First-principles data

Ba3Cd2O3Se2 [R3m] by HSE06 -> calculated Eg (direct) 2.80 eV
hexagonal MoZr₃N₄ [#187] by r2SCAN -> calculated VBM–CBM gap 0.00 eV
hexagonal Be [#194], at p = 4.5 GPa by PET-OMAD-S (machine-learned potential) -> Voigt–Reuss–Hill shear modulus 144.8 GPa, VRH-averaged elastic modulus E 321.7 GPa, elastic constant C11 314.2 GPa, elastic constant C12 55.57 GPa, elastic constant C13 38.39 GPa, elastic constant C33 346.4 GPa [expt.: Be (P63/mmc) at ambient pressure: C13 14 GPa (single crystal, 300 K), C33 336.4 GPa (single crystal, 298 K, adiabatic); Be (hcp, P63/mmc) at ambient pressure: shear modulus 145 GPa (polycrystal, 298 K, hot extruded from powder, textured, torsion test), Young's modulus 300 GPa (293 K), C11 292.3 GPa (single crystal, 298 K), C12 26.7 GPa (single crystal, 298 K)]
cubic ordered HgTe₀.₂₅S₀.₇₅ [#215] by LDA -> ΔEf -0.22 eV atom⁻¹